Computed values

At the GGA-PBEsol level, Mg5Cd3S4Se4 [P3m1, No. 156] shows a calculated min. direct gap of 1.325 eV.
At the TASK level, CdInPS [R3m] (-1.2% uniaxial strain along [0001]) shows a calculated min. direct gap of 2.042 eV.
At the HSE level, tetragonal Ti3Bi4O12 (5 GPa) shows a calculated min. direct gap of 3.938 eV.
According to LDA, alpha-CO [P213] (at 1 GPa) has a calculated min. direct gap of 5.519 eV.
According to MS1, 3R-WS2 (+4.5% shear, axes [11-20] and [0001]) has a calculated min. direct gap of 1.977 eV. In the lab, unstrained WS2 (3R, R3m) shows a smallest direct gap of 2.06 eV (77 K, A exciton transition energy, exciton binding not added).
According to HSE, CuKCs4O2Te [P4/mmm, No. 123] (constrained to the Cs4KCuO2Se lattice) has a calculated min. direct gap of 2.102 eV.
At the DD-r²SCANH level, K2SnAs2 [Ibam] shows a calculated min. direct gap of 2.126 eV.
At the GW (G0W0 from r²SCAN) level, cubic perovskite SnPbO3 shows a calculated min. direct gap of 4.014 eV and a median of the energy distribution of optical transitions of 7.559 eV. Measurements on SnPbO3 (Fd-3m) find a band gap of 2.8 eV (powder, UV-vis diffuse reflectance).